Computed values

When Ca₂Bi₂Se₅ (P3̄m1, no. 164) is calculated with r2SCAN+rVV10, the upper limit of the phonon spectrum is 264 cm⁻¹, the highest zone-center longitudinal optical phonon frequency is 264 cm⁻¹, the average phonon wavenumber is 126 cm⁻¹, the equivalent Debye temperature for the first phonon frequency moment is 242 K, the largest gap in the vibrational density of states (VDOS) is 0 cm⁻¹ and the zero-point vibrational energy is 23.4 meV/atom. We ran r2SCAN on BaCu2SnS4 (P3121) and found that its upper limit of the phonon spectrum is 365 cm⁻¹, its highest zone-center longitudinal optical phonon frequency is 365 cm⁻¹, its average phonon wavenumber is 174 cm⁻¹, its equivalent Debye temperature for the first phonon frequency moment is 333 K, its largest gap in the vibrational density of states (VDOS) is 31 cm⁻¹ and its zero-point vibrational energy is 32.3 meV/atom. In the lab, it shows a Debye temperature of 275 K (from the low-temperature heat capacity, on a polycrystal). We ran r2SCAN+rVV10 on MgHgSn2As4 (I-4) (remark: may be too low, without LO-TO splitting) and found that its upper limit of the phonon spectrum is 296 cm⁻¹. We ran r2SCAN+rVV10 on YB (Cmcm) and found that its upper limit of the phonon spectrum is 984 cm⁻¹, its average phonon wavenumber is 336 cm⁻¹, its equivalent Debye temperature for the first phonon frequency moment is 645 K, its largest gap in the vibrational density of states (VDOS) is 115 cm⁻¹, its zero-point vibrational energy is 62.5 meV/atom and its c_v at 298 K is 0.391 kJ/(kg K). We ran r2SCAN on Ca3Si9B36C (R3m) and found that its upper limit of the phonon spectrum is 1060 cm⁻¹, its average phonon wavenumber is 611 cm⁻¹, its equivalent Debye temperature for the first phonon frequency moment is 1173 K, its largest gap in the vibrational density of states (VDOS) is 29 cm⁻¹, its zero-point vibrational energy is 113.7 meV/atom and its c_v at 298 K is 0.826 kJ/(kg K). We ran r2SCAN+U on FeAlO(PO4) (P21/c) and found that its upper limit of the phonon spectrum is 1217 cm⁻¹, its highest zone-center longitudinal optical phonon frequency is 1215 cm⁻¹, its average phonon wavenumber is 492 cm⁻¹, its equivalent Debye temperature for the first phonon frequency moment is 945 K, its largest gap in the vibrational density of states (VDOS) is 93 cm⁻¹ and its zero-point vibrational energy is 91.6 meV/atom. We ran r2SCAN+U on Ba4CoRe2O12 (R-3m) and found that its upper limit of the phonon spectrum is 842 cm⁻¹, its highest zone-center longitudinal optical phonon frequency is 840 cm⁻¹, its average phonon wavenumber is 316 cm⁻¹, its equivalent Debye temperature for the first phonon frequency moment is 606 K, its largest gap in the vibrational density of states (VDOS) is 53 cm⁻¹ and its zero-point vibrational energy is 58.8 meV/atom. We ran r2SCAN+U on MgFe2O4 (Fd-3m) and found that its upper limit of the phonon spectrum is 671 cm⁻¹, its average phonon wavenumber is 371 cm⁻¹, its equivalent Debye temperature for the first phonon frequency moment is 712 K, its largest gap in the vibrational density of states (VDOS) is 7 cm⁻¹, its zero-point vibrational energy is 69.0 meV/atom and its c_v at 298 K is 0.662 kJ/(kg K). When Sr2NiO4 (Fd-3m) is calculated with r2SCAN+U (remark: has imaginary modes; may be too low, without LO-TO splitting), the upper limit of the phonon spectrum is 575 cm⁻¹. When ZrCoSi (Pnma, no. 62) is calculated with r2SCAN, the upper limit of the phonon spectrum is 421 cm⁻¹, the average phonon wavenumber is 234 cm⁻¹, the equivalent Debye temperature for the first phonon frequency moment is 449 K, the largest gap in the vibrational density of states (VDOS) is 69 cm⁻¹, the zero-point vibrational energy is 43.5 meV/atom and the c_v at 298 K is 0.373 kJ/(kg K). When BaRh₂Ge₂ (I4/mmm, no. 139) is calculated with r2SCAN, the upper limit of the phonon spectrum is 263 cm⁻¹, the average phonon wavenumber is 157 cm⁻¹, the equivalent Debye temperature for the first phonon frequency moment is 301 K, the largest gap in the vibrational density of states (VDOS) is 42 cm⁻¹, the zero-point vibrational energy is 29.2 meV/atom and the c_v at 298 K is 0.241 kJ/(kg K). We ran r2SCAN on Ag3SnCl2F6 (C2/m) (remark: may be too low, without LO-TO splitting) and found that its upper limit of the phonon spectrum is 554 cm⁻¹. We ran r2SCAN on KNaCdO₂ (C2/c, no. 15) and found that its upper limit of the phonon spectrum is 499 cm⁻¹, its highest zone-center longitudinal optical phonon frequency is 499 cm⁻¹, its average phonon wavenumber is 218 cm⁻¹, its equivalent Debye temperature for the first phonon frequency moment is 419 K, its largest gap in the vibrational density of states (VDOS) is 21 cm⁻¹ and its zero-point vibrational energy is 40.6 meV/atom. We ran r2SCAN on Ba₃SrRhO₆ (R3̄c, no. 167) (remark: may be too low, without LO-TO splitting) and found that its upper limit of the phonon spectrum is 531 cm⁻¹. We ran r2SCAN on V₃Co (Pm3̄n, no. 223) and found that its upper limit of the phonon spectrum is 378 cm⁻¹, its average phonon wavenumber is 234 cm⁻¹, its equivalent Debye temperature for the first phonon frequency moment is 449 K, its largest gap in the vibrational density of states (VDOS) is 0 cm⁻¹, its zero-point vibrational energy is 43.6 meV/atom and its c_v at 298 K is 0.422 kJ/(kg K). When Eu₂PI (R3̄m, no. 166) is calculated with r2SCAN+rVV10 (remark: may be too low, without LO-TO splitting), the upper limit of the phonon spectrum is 258 cm⁻¹. When BaAg₂GeSeS₃ (P1, no. 1) is calculated with r2SCAN+rVV10, the upper limit of the phonon spectrum is 407 cm⁻¹, the highest zone-center longitudinal optical phonon frequency is 407 cm⁻¹, the average phonon wavenumber is 159 cm⁻¹, the equivalent Debye temperature for the first phonon frequency moment is 305 K, the largest gap in the vibrational density of states (VDOS) is 83 cm⁻¹ and the zero-point vibrational energy is 29.6 meV/atom. We ran r2SCAN on ZrTi₂O₆ (Cm, no. 8) and found that its upper limit of the phonon spectrum is 876 cm⁻¹, its highest zone-center longitudinal optical phonon frequency is 876 cm⁻¹, its average phonon wavenumber is 385 cm⁻¹, its equivalent Debye temperature for the first phonon frequency moment is 739 K, its largest gap in the vibrational density of states (VDOS) is 0 cm⁻¹ and its zero-point vibrational energy is 71.7 meV/atom. We ran r2SCAN on K2Ni3S4 (Fddd) and found that its upper limit of the phonon spectrum is 380 cm⁻¹, its average phonon wavenumber is 207 cm⁻¹, its equivalent Debye temperature for the first phonon frequency moment is 397 K, its largest gap in the vibrational density of states (VDOS) is 17 cm⁻¹, its zero-point vibrational energy is 38.5 meV/atom and its c_v at 298 K is 0.531 kJ/(kg K). We ran r2SCAN+U on MnHfSnO₆ (P4₂nm, no. 102) and found that its upper limit of the phonon spectrum is 788 cm⁻¹, its average phonon wavenumber is 386 cm⁻¹, its equivalent Debye temperature for the first phonon frequency moment is 740 K, its largest gap in the vibrational density of states (VDOS) is 32 cm⁻¹, its zero-point vibrational energy is 71.7 meV/atom and its c_v at 298 K is 0.370 kJ/(kg K). When YInTeO₆ (P3̄1c, no. 163) is calculated with r2SCAN, the upper limit of the phonon spectrum is 726 cm⁻¹, the highest zone-center longitudinal optical phonon frequency is 726 cm⁻¹, the average phonon wavenumber is 369 cm⁻¹, the equivalent Debye temperature for the first phonon frequency moment is 709 K, the largest gap in the vibrational density of states (VDOS) is 34 cm⁻¹ and the zero-point vibrational energy is 68.7 meV/atom. When Heusler Ni₂MnSn is calculated with r2SCAN, the upper limit of the phonon spectrum is 237 cm⁻¹, the average phonon wavenumber is 156 cm⁻¹, the equivalent Debye temperature for the first phonon frequency moment is 299 K, the largest gap in the vibrational density of states (VDOS) is 0 cm⁻¹, the zero-point vibrational energy is 29.0 meV/atom and the c_v at 298 K is 0.325 kJ/(kg K). When tetragonal scheelite BiVO₄ is calculated with r2SCAN, the upper limit of the phonon spectrum is 887 cm⁻¹, the highest zone-center longitudinal optical phonon frequency is 887 cm⁻¹, the average phonon wavenumber is 344 cm⁻¹, the equivalent Debye temperature for the first phonon frequency moment is 660 K, the largest gap in the vibrational density of states (VDOS) is 231 cm⁻¹ and the zero-point vibrational energy is 64.0 meV/atom. When NaPrO₂ (I4₁/amd, no. 141) is calculated with r2SCAN, the upper limit of the phonon spectrum is 573 cm⁻¹, the highest zone-center longitudinal optical phonon frequency is 568 cm⁻¹, the average phonon wavenumber is 252 cm⁻¹, the equivalent Debye temperature for the first phonon frequency moment is 483 K, the largest gap in the vibrational density of states (VDOS) is 0 cm⁻¹ and the zero-point vibrational energy is 46.8 meV/atom. When perovskite CsCaF₃ is calculated with r2SCAN, the upper limit of the phonon spectrum is 454 cm⁻¹, the highest zone-center longitudinal optical phonon frequency is 454 cm⁻¹, the average phonon wavenumber is 191 cm⁻¹, the equivalent Debye temperature for the first phonon frequency moment is 367 K, the largest gap in the vibrational density of states (VDOS) is 26 cm⁻¹ and the zero-point vibrational energy is 35.5 meV/atom. We ran r2SCAN on Sc₂Se₂S (Immm, no. 71) and found that its upper limit of the phonon spectrum is 369 cm⁻¹, its highest zone-center longitudinal optical phonon frequency is 369 cm⁻¹, its average phonon wavenumber is 181 cm⁻¹, its equivalent Debye temperature for the first phonon frequency moment is 347 K, its largest gap in the vibrational density of states (VDOS) is 0 cm⁻¹ and its zero-point vibrational energy is 33.6 meV/atom. When ZnCo₃F₈ (C222, no. 21) is calculated with r2SCAN+U, the upper limit of the phonon spectrum is 501 cm⁻¹, the highest zone-center longitudinal optical phonon frequency is 501 cm⁻¹, the average phonon wavenumber is 265 cm⁻¹, the equivalent Debye temperature for the first phonon frequency moment is 508 K, the largest gap in the vibrational density of states (VDOS) is 0 cm⁻¹ and the zero-point vibrational energy is 49.2 meV/atom. When AgGa₅Se₈ (P4̄2m, no. 111) is calculated with r2SCAN+rVV10, the upper limit of the phonon spectrum is 290 cm⁻¹, the average phonon wavenumber is 156 cm⁻¹, the equivalent Debye temperature for the first phonon frequency moment is 299 K, the largest gap in the vibrational density of states (VDOS) is 9 cm⁻¹, the zero-point vibrational energy is 28.9 meV/atom and the c_v at 298 K is 0.303 kJ/(kg K). We ran r2SCAN+U on Sr2CoInO5 (Cmc21) and found that its upper limit of the phonon spectrum is 707 cm⁻¹, its highest zone-center longitudinal optical phonon frequency is 707 cm⁻¹, its average phonon wavenumber is 286 cm⁻¹, its equivalent Debye temperature for the first phonon frequency moment is 548 K, its largest gap in the vibrational density of states (VDOS) is 61 cm⁻¹ and its zero-point vibrational energy is 53.1 meV/atom. When CaScS₂F (P4/nmm, no. 129) is calculated with r2SCAN, the upper limit of the phonon spectrum is 472 cm⁻¹, the highest zone-center longitudinal optical phonon frequency is 472 cm⁻¹, the average phonon wavenumber is 228 cm⁻¹, the equivalent Debye temperature for the first phonon frequency moment is 438 K, the largest gap in the vibrational density of states (VDOS) is 0 cm⁻¹ and the zero-point vibrational energy is 42.4 meV/atom. When AgGaSiSe4 (I-4) is calculated with r2SCAN+rVV10, the upper limit of the phonon spectrum is 434 cm⁻¹, the highest zone-center longitudinal optical phonon frequency is 434 cm⁻¹, the average phonon wavenumber is 175 cm⁻¹, the equivalent Debye temperature for the first phonon frequency moment is 335 K, the largest gap in the vibrational density of states (VDOS) is 140 cm⁻¹ and the zero-point vibrational energy is 32.5 meV/atom. When Te4O9 (R-3) is calculated with r2SCAN+rVV10, the upper limit of the phonon spectrum is 815 cm⁻¹, the highest zone-center longitudinal optical phonon frequency is 810 cm⁻¹, the average phonon wavenumber is 360 cm⁻¹, the equivalent Debye temperature for the first phonon frequency moment is 690 K, the largest gap in the vibrational density of states (VDOS) is 65 cm⁻¹ and the zero-point vibrational energy is 66.9 meV/atom.